Computed values

Formula	Symmetry	Case	Theory	Remark	Volume per atom [Å3/atom]	experiment
orthorhombic AuRb4OI	Cmcm, No. 63	-	r2SCAN+rVV10	-	37.4	-
hexagonal MoGe2	P6222, No. 180	-0.75% biaxial strain in the (0001) plane	DFT-r2SCAN	-	14.9	unstrained MoGe2 (Pnma): volume = 15.65 Å³/atom (diffraction)
cubic Zn7Ru	Fm-3m, No. 225	-2% uniaxial strain along [001]	PET-MAD-S 1.6 (machine-learned potential)	-	13.7	-
monoclinic Pt4Sc4GdLaMg2	C2/m, No. 12	-	DFT-PBEsol	-	20.6	-
tetragonal Sn8Cu2PdIn	I4/mmm, No. 139	-	MACE-MPA-0 (machine-learned potential)	-	25.3	-
tetragonal TiTa	P4/nmm, No. 129	+1.5% biaxial strain in the (100) plane	BEEF-vdW	-	18.0	-
Fe3B2	P4/mbm	-	DFT-PBEsol	-	8.4	-
inverse Heusler GaFeMn2	F-43m, No. 216	-	DFT-PBEsol	doubtful	11.4	-